Simulation summary

According to HSE06 + spin-orbit coupling, p-type transport in ordered GeTe0.8S0.2 (Imm2, no. 44) has a maximum power factor divided by relaxation time at 300 K with a Seebeck coefficient magnitude of at least 100 μV/K of 6.8 ×10¹⁰ W/(m K² s) and a maximum power factor divided by relaxation time at 600 K with a Seebeck coefficient magnitude of at least 100 μV/K of 45 ×10¹⁰ W/(m K² s).
At the r2SCAN level, BiInSnO6 (bismuth indium tin oxide) (P42nm, no. 102) shows a mn* parallel to the (001) plane of 0.18 m₀ and an effective electron mass in the c direction of 0.16 m₀.
At the r2SCAN level, Ag4BiP10 (silver bismuth phosphide) (R3m, no. 160) shows a ρ × λ (worst axis) of 96.8 ×10⁻¹⁶ Ω m².
According to r2SCAN+SOC, CaLaAl4 intermetallic (F-43m, no. 216) has a V/N of 21.8 Å³/atom.
At the r2SCAN+rVV10 level, Y8SiP3Te4 (R-3m, no. 166) shows a Vzz at the Si nucleus of 0.32 ×10²¹ V/m², an asymmetry parameter of the electric field gradient at Si of 0.00, a Vzz at the P nucleus of -0.41 ×10²¹ V/m² and an asymmetry parameter of the electric field gradient at P of 0.69.
At the r2SCAN level, eta-Mn3N2 (I4/mmm, no. 139) (at 600 K) (remark: metallic, and in good metals electrons carry most of the heat; by PBEsol, their part is 12 W/(m K) at 300 K; the lattice part leaves out scattering by electrons, so may be too high) shows a κph of 8.8 W/m-K, an isotopically pure lattice thermal conductivity of 8.8 W/m-K, a lattice thermal conductivity κL for 100 nm grains of 7.2 W/m-K, a lattice thermal diffusivity of 2.4 mm²/s, a volumetric heat capacity at constant volume of 3.70 MJ/(m³ K) and an anharmonic phonon linewidth as a percentage of phonon frequency (weighted by heat capacity) of 2.8.
At the HSE06 level, scheelite-type VYO4 shows a lattice parameter a of 5.015 angstrom, a cell parameter along the c axis of 11.21 angstrom, a D_calc of 4.803 g/cm³, an average nearest-neighbor distance ⟨dNN⟩ of 1.816 angstrom and an average distance from Y to its 8 nearest neighbors of 2.370 angstrom. When VYO4 (I41/a) is measured, a = 5.04, c = 11.24 Å (powder, X-ray diffraction). When VYO4 (I41/amd) is measured, the density is 4.22 g/cm³ (298 K).
At the r2SCAN+rVV10 level, C10H8MnO6 (C2/c, no. 15) shows an elastic stiffness C11 of 59.7 GPa, an elastic stiffness C12 of 23.2 GPa, an elastic stiffness C13 of 12.7 GPa, an elastic stiffness C22 of 19.8 GPa, an elastic stiffness C23 of 9.3 GPa and an elastic stiffness C33 of 11.4 GPa.
According to r2SCAN+rVV10, BaLa5Se6 (barium lanthanum selenide) (C2/m, no. 12) has a plasma frequency of 4.27 eV, a root-mean-square Fermi velocity of 6.17 ×10⁵ m/s, a resistivity–mean free path product (ρλ) of 17.3 ×10⁻¹⁶ Ω m², an ωp,min of 4.09 eV, a largest principal value of ωp of 4.50 eV and a figure of merit ρλ along the optimal transport axis of 15.8 ×10⁻¹⁶ Ω m².
At the r2SCAN+rVV10 level, C4H6N4O7 (P-1) shows an energy above hull (E_hull) of 616 meV atom⁻¹, an energy of cohesion of 4.28 eV per atom and a D_calc of 1.92 g/cm³.
At the PBEsol level, Ag3PO4 (P-3m1, no. 164) (-0.5% uniaxial strain along [11-20]) shows a lowest optical phonon frequency at Γ (imaginary shown as negative) of 34.86 cm^-1.
At the r2SCAN+U level, Ca2CoWO6 (C2/m) shows a VB1–VB2 splitting in the spin channel of the VBM of 0.09 eV.
According to r2SCAN, Ba2Sr3Al9 intermetallic (R-3m, no. 166) has an unscreened Drude plasma energy of 2.93 eV, a minimum unscreened plasma energy over polarizations of 1.60 eV, a lowest plasmon frequency of 11.49 eV, an absorptance averaged over the solar spectrum in the opaque limit of 43 %, a luminous transmittance of a 10 nm thick film of 20 % and a hyperbolic spectral bandwidth Δ(ħω) of 0.00 eV.
According to r2SCAN, ZrTiAl (P63/mmc) has a reflectivity (450 nm) of 51 %, a reflectivity (550 nm) of 53 %, a reflectivity (633 nm) of 52 % and a reflectivity (650 nm) of 52 %.
According to r2SCAN with HSE06 band edges, the V_Cd defect in wurtz-stannite CdLi2SiS4 (remark: further charges may be stable) has a number of unpaired electrons (q = +2) of 0.00, a number of unpaired electrons (q = 0) of 0.00, a number of unpaired electrons (q = -1) of 1 and a number of unpaired electrons (q = -2) of 0.00.
At the r2SCAN level, Sr2CaPd2Pt7 intermetallic (R-3m, no. 166) shows a shortest Pd–Pt distance of 2.69 angstrom, a nearest-neighbour spacing d(Pt–Pt) of 2.70 angstrom, a shortest Sr–Pt distance of 3.12 angstrom and a shortest Ca–Pd distance of 3.13 angstrom.
According to r2SCAN, CaN2 (calcium nitride) (I4/mmm, no. 139) has a K0 of 87 GPa. When it is measured, the bulk modulus is 89 GPa (298 K, synchrotron powder XRD in a diamond-anvil cell).
At the PBE level, UB4 (uranium boride) (P4/mbm, no. 127) shows an enthalpy of formation of -0.51 eV per atom. Experiment gives it a formation enthalpy of -58.7 kcal/mol, or -0.509 eV/atom (298 K).
According to r2SCAN and r2SCAN+rVV10, TeF4 (P212121, no. 19) has a static εr of 10.8.
At the r2SCAN + spin-orbit coupling level, RuBr3 (ruthenium bromide) (Pmmn, no. 59) (remark: The undoped crystal's own electrons and holes change the coefficient by 10 μV/K or more up to 10²⁰ per cm³ at 300 K, up to 10²¹ at 600 K and up to 10²¹ at 900 K, and the second set's often at heavier doping and lower temperature too. Those values, of which some even have their sign reversed, hang on the gap, and on giving electrons and holes the same relaxation time. r2SCAN usually makes a gap too narrow. HSE06 gives these bands a gap of 1.11 eV; The holes are so heavy that they may hop rather than move in bands, which the calculation assumes) shows an intrinsic Seebeck coefficient along the c axis at 300 K of -132 uV/K.
According to r2SCAN with HSE06 band edges, the V_Y defect in YNbO4 (yttrium niobium oxide) (C2/m, no. 12) (in the growth that favours it most) (remark: By its imaginary polar vibration the perfect crystal would distort at 0 K, and these numbers are for the undistorted form) has a formation energy E_f of the defect with charge +2 for a Fermi level at the top of the valence band of 1.53 eV, a formation energy E_f of the defect with charge +1 for a Fermi level at the top of the valence band of 2.89 eV, a formation energy E_f of the defect with charge 0 for a Fermi level at the top of the valence band of 4.69 eV, a formation energy E_f of the defect with charge -1 for a Fermi level at the top of the valence band of 7.25 eV and a formation energy E_f of the defect with charge -3 for a Fermi level at the top of the valence band of 9.67 eV.
According to r2SCAN, LaSeF (P63/mmc) (at 300 K) has a phonon frequency below which 50% of the heat is carried for a grain size of 100 nm of 81 cm^-1 and a phonon frequency below which 90% of the heat is carried for a grain size of 100 nm of 136 cm^-1.
According to r2SCAN+rVV10, V3P4S12 (C2, no. 5) has a magnetization of 0.033 T and a spin polarization ratio at the Fermi level of 32 %.
According to r2SCAN, Mn4InC2As (P-6m2) has an absorptance averaged over the solar spectrum in the opaque limit of 45 %, a luminous transmittance of a 10 nm thick film of 18 %, a hyperbolic spectral bandwidth Δ(ħω) of 0.00 eV and a ⟨ε2^inter⟩ (800–2500 nm) of 35.
According to TPSSh, the Ge_Al defect (site 2 of 2) in defect chalcopyrite Al2HgS4 (1 in 16) has a calculated widest band gap in the vicinity of the Fermi level of 2.011 eV, a calculated energy of the lowest unoccupied state relative to the highest occupied state of 0.698 eV, a net μ_spin per cell of 1 μB and a maximum spin magnetic moment on a single atom of 0.173 μB.
According to r2SCAN, a (010) slab of BaIrO2 (barium iridium oxide) (Cmcm, no. 63) (terminated by Ba over 2 O) has a half the trace of the surface stress tensor (tensile positive) of 0.8 N/m.
At the r2SCAN level, Ag5ZnAl6 intermetallic (Cmmm, no. 65) shows a reflectivity (450 nm) of 67 %, a reflectivity (550 nm) of 77 %, a reflectivity (633 nm) of 85 % and a reflectivity (650 nm) of 86 %.
According to r2SCAN, KBrCl6 (C2/m, no. 12) has an enthalpy of formation of -0.64 eV per atom.
According to PBEsol, Y3RhIn2Al3 intermetallic (P-62m, no. 189) has a lowest optical phonon frequency at Γ (imaginary shown as negative) of 103.6 cm^-1, a basal-plane resistivity due to electron-phonon scattering at 300 K of 26.06 μΩ·cm, a phonon-limited resistivity along the c axis at 300 K of 28.80 μΩ·cm, an electron-phonon coupling strength λ of 0.207 and a conduction-electron mean free path at 300 K of 9.753 nm.
According to r2SCAN, MgNb2Ir3 intermetallic (P4/mmm, no. 123) has a ρ × λ (worst axis) of 11.9 ×10⁻¹⁶ Ω m².
According to r2SCAN, BaCu2F8 (barium copper fluoride) (P-1, no. 2) has an energy above hull (E_hull) of 59 meV atom⁻¹, an energy of cohesion of 3.87 eV per atom and a D_calc of 4.49 g/cm³.
At the r2SCAN, harmonic level, Ti4AlC3 (titanium aluminum carbide) (P63/mmc, no. 194) shows a r²SCAN maximum phonon frequency ω_max of 725 cm^-1, a r2SCAN minimum phonon frequency ω_min over cell-doubling modes (< 0 if imaginary) of 39 cm^-1, a band-edge frequency ratio f_upper/f_lower of the first phononic bandgap calculated with r2SCAN (1 if no gap exists) of 1.03 and a volumetric heat capacity at 298 K in the harmonic approximation (r2SCAN) of 2.492 MJ/(m³·K).